Computed values

formula, space group, experimental value, functional, remark, result
C4H8BF4LiO, P21/c, -, r²SCAN+rVV10, -, pressure coefficient of the band gap dE_g/dP 230 meV/GPa; computed bandgap volume deformation potential αV -2.74 eV; computed direct-gap volume deformation potential aV -2.74 eV; B 11.9 GPa
TaSr3As3O, Pnma, -, r²SCAN+rVV10, -, pressure coefficient of the band gap dE_g/dP -16.6 meV/GPa; computed bandgap volume deformation potential αV 0.82 eV; computed direct-gap volume deformation potential aV 0.93 eV; B 49.1 GPa
GaCaB3O7, Cmme, -, r²SCAN, -, pressure coefficient of the band gap dE_g/dP 24.7 meV/GPa; computed bandgap volume deformation potential αV -4.70 eV; computed direct-gap volume deformation potential aV -4.52 eV; B 190 GPa
TiS2, P63/mmc, TiS2 (P-3m1): bulk modulus 45.9 GPa (by x-ray diffraction under pressure), r²SCAN+rVV10, -, pressure coefficient of the band gap dE_g/dP -92.9 meV/GPa; computed bandgap volume deformation potential αV 2.27 eV; computed direct-gap volume deformation potential aV 0.38 eV; B 24.4 GPa
BaLaAuSeS2, Cmcm, -, r²SCAN+rVV10, -, pressure coefficient of the band gap dE_g/dP 6.0 meV/GPa; computed bandgap volume deformation potential αV -0.29 eV; B 48.1 GPa
Ni2La2O5, P42/m, -, r²SCAN+U, -, pressure coefficient of the band gap dE_g/dP 12.1 meV/GPa; computed bandgap volume deformation potential αV -1.76 eV; computed direct-gap volume deformation potential aV -1.79 eV; B 146 GPa
AgLaPF, P4/nmm, -, r²SCAN, -, pressure coefficient of the band gap dE_g/dP -28.0 meV/GPa; computed bandgap volume deformation potential αV 2.75 eV; computed direct-gap volume deformation potential aV 2.48 eV; B 98.4 GPa
AuLi3S2, Ibam, -, r²SCAN, -, pressure coefficient of the band gap dE_g/dP -77.0 meV/GPa; computed bandgap volume deformation potential αV 3.24 eV; computed direct-gap volume deformation potential aV 3.36 eV; B 42.1 GPa
Al2Sr3N4, C2/c, -, r²SCAN, -, pressure coefficient of the band gap dE_g/dP 0.9 meV/GPa; computed bandgap volume deformation potential αV -0.09 eV; computed direct-gap volume deformation potential aV -0.26 eV; B 101 GPa
BaAsN, P-6m2, -, r²SCAN+rVV10, -, pressure coefficient of the band gap dE_g/dP -16.0 meV/GPa; computed bandgap volume deformation potential αV 0.65 eV; computed direct-gap volume deformation potential aV -0.20 eV; B 40.8 GPa
SnZn2SiP4, I-4, -, r²SCAN, -, pressure coefficient of the band gap dE_g/dP -11.9 meV/GPa; computed bandgap volume deformation potential αV 0.98 eV; computed direct-gap volume deformation potential aV 1.32 eV; B 82.5 GPa
AgNiC2O6, C2/c, -, r²SCAN+U, -, pressure coefficient of the band gap dE_g/dP 5.4 meV/GPa; computed bandgap volume deformation potential αV -0.54 eV; computed direct-gap volume deformation potential aV -0.52 eV; d ln μ/d ln V of the magnetic moment μ 0.07; B 99.6 GPa
kusachiite (copper bismuth oxide), -, -, r²SCAN, -, pressure coefficient of the band gap dE_g/dP -13.8 meV/GPa; computed bandgap volume deformation potential αV 0.85 eV; computed direct-gap volume deformation potential aV 0.82 eV; d ln μ/d ln V of the magnetic moment μ 0.00; B 61.2 GPa
C9H10ClNO2, P-1, -, r²SCAN+rVV10, -, pressure coefficient of the band gap dE_g/dP -110 meV/GPa; computed bandgap volume deformation potential αV 1.45 eV; computed direct-gap volume deformation potential aV 1.27 eV; B 13.2 GPa
C16H28N6O18P4Zn2, P-1, -, r²SCAN+rVV10, -, pressure coefficient of the band gap dE_g/dP -17.9 meV/GPa; computed bandgap volume deformation potential αV 0.47 eV; computed direct-gap volume deformation potential aV 0.45 eV; B 26.2 GPa
HgCs2F4, I4/mmm, -, r²SCAN, -, pressure coefficient of the band gap dE_g/dP -81.4 meV/GPa; computed bandgap volume deformation potential αV 2.74 eV; computed direct-gap volume deformation potential aV -0.69 eV; B 33.7 GPa
Ce3CI5, P-1, -, r²SCAN+U, -, pressure coefficient of the band gap dE_g/dP -74.2 meV/GPa; computed bandgap volume deformation potential αV 1.12 eV; computed direct-gap volume deformation potential aV 0.83 eV; d ln μ/d ln V of the magnetic moment μ 0.24; B 15.0 GPa
NH4V3O8, P21/m, -, r²SCAN+rVV10, -, pressure coefficient of the band gap dE_g/dP 19.8 meV/GPa; computed bandgap volume deformation potential αV -0.55 eV; computed direct-gap volume deformation potential aV -0.29 eV; B 27.6 GPa
ErSeI, Pmmn, -, r²SCAN+rVV10, 4f levels left out, pressure coefficient of the band gap dE_g/dP -155 meV/GPa; computed bandgap volume deformation potential αV 2.32 eV; computed direct-gap volume deformation potential aV 2.32 eV; B 14.9 GPa
ZnB9N, R-3m, -, r²SCAN, -, pressure coefficient of the band gap dE_g/dP 6.8 meV/GPa; computed bandgap volume deformation potential αV -1.48 eV; computed direct-gap volume deformation potential aV -3.45 eV; B 217 GPa
HfCrSc2S6, R3, -, r²SCAN, -, pressure coefficient of the band gap dE_g/dP -37.5 meV/GPa; computed bandgap volume deformation potential αV 3.04 eV; computed direct-gap volume deformation potential aV 3.08 eV; d ln μ/d ln V of the magnetic moment μ 0.40; B 81.0 GPa
V4Cu9O18Cl2, P-1, -, r²SCAN, -, pressure coefficient of the band gap dE_g/dP -10.5 meV/GPa; computed bandgap volume deformation potential αV 0.54 eV; computed direct-gap volume deformation potential aV 1.09 eV; d ln μ/d ln V of the magnetic moment μ 0.15; B 51.6 GPa
SrYAuTe3, P21/m, -, r²SCAN+rVV10, -, pressure coefficient of the band gap dE_g/dP -45.4 meV/GPa; computed bandgap volume deformation potential αV 1.76 eV; computed direct-gap volume deformation potential aV 1.13 eV; B 38.7 GPa
HfCu2Sr2Se5, C2/m, -, r²SCAN, -, pressure coefficient of the band gap dE_g/dP -38.7 meV/GPa; computed bandgap volume deformation potential αV 1.98 eV; computed direct-gap volume deformation potential aV 1.33 eV; B 51.1 GPa
C10H12CdO8, C2/c, -, r²SCAN+rVV10, -, pressure coefficient of the band gap dE_g/dP -38.8 meV/GPa; computed bandgap volume deformation potential αV 0.81 eV; computed direct-gap volume deformation potential aV 0.81 eV; B 20.8 GPa
ZnWF6, R-3, -, r²SCAN+U, -, pressure coefficient of the band gap dE_g/dP -34.6 meV/GPa; computed bandgap volume deformation potential αV 0.83 eV; computed direct-gap volume deformation potential aV 0.49 eV; d ln μ/d ln V of the magnetic moment μ 0.00; B 23.9 GPa
chalcocyanite (copper sulfate), -, -, r²SCAN, -, pressure coefficient of the band gap dE_g/dP -19.0 meV/GPa; computed bandgap volume deformation potential αV 1.25 eV; computed direct-gap volume deformation potential aV 0.68 eV; d ln μ/d ln V of the magnetic moment μ -0.11; B 65.7 GPa
WTiCaO6, P-31c, -, r²SCAN, -, pressure coefficient of the band gap dE_g/dP 8.8 meV/GPa; computed bandgap volume deformation potential αV -0.90 eV; computed direct-gap volume deformation potential aV -1.09 eV; B 103 GPa
C10H7Br3N2O, P-1, -, r²SCAN+rVV10, -, pressure coefficient of the band gap dE_g/dP -91.4 meV/GPa; computed bandgap volume deformation potential αV 1.19 eV; computed direct-gap volume deformation potential aV 1.11 eV; B 13.0 GPa
ZrLa2N2S2, I4/mmm, -, r²SCAN, -, pressure coefficient of the band gap dE_g/dP -14.3 meV/GPa; computed bandgap volume deformation potential αV 1.64 eV; computed direct-gap volume deformation potential aV 1.64 eV; B 115 GPa
Zn4Eu8Ba5O21, I4/m, -, r²SCAN, -, pressure coefficient of the band gap dE_g/dP 5.0 meV/GPa; computed bandgap volume deformation potential αV -0.61 eV; computed direct-gap volume deformation potential aV -0.61 eV; d ln μ/d ln V of the magnetic moment μ 0.14; B 121 GPa
Na2H4Te2O7, P-1, -, r²SCAN, -, pressure coefficient of the band gap dE_g/dP 4.6 meV/GPa; computed bandgap volume deformation potential αV -0.09 eV; computed direct-gap volume deformation potential aV -0.10 eV; B 20.2 GPa